Reported measurements

- Li2TeO4 (P4122, Z = 4, diffraction): conventional cell volume (lab-measured) 302.9 Å³, or 10.82 Å³ per atom
- KAg(CN)2 (F5_10, P-31c, 36 atoms per cell): conventional cell volume (lab-measured) 831.5 Å³, or 23.10 Å³ per atom
- K2MnF6 (P63mc, Z = 2): conventional cell volume (lab-measured) 260.3 Å³, or 14.46 Å³ per atom
- Mg2Ge (CaF2 type, Fm-3m, 12 atoms per cell, powder X-ray diffraction): conventional cell volume (lab-measured) 259.6 Å³, or 21.63 Å³ per atom
- CaF2 (Fm-3m, 12 atoms per cell): conventional cell volume (lab-measured) 163.1 Å³, or 13.59 Å³ per atom
- TaNO (P21/c, 12 atoms per cell, diffraction): conventional cell volume (lab-measured) 129.1 Å³, or 10.76 Å³ per atom
- TaC (Fm-3m, Z = 4): conventional cell volume (lab-measured) 88.42 Å³, or 11.05 Å³ per atom
- AgI3O8 (Pnc2, 48 atoms per cell, 293 K, diffraction): conventional cell volume (lab-measured) 773.5 Å³, or 16.11 Å³ per atom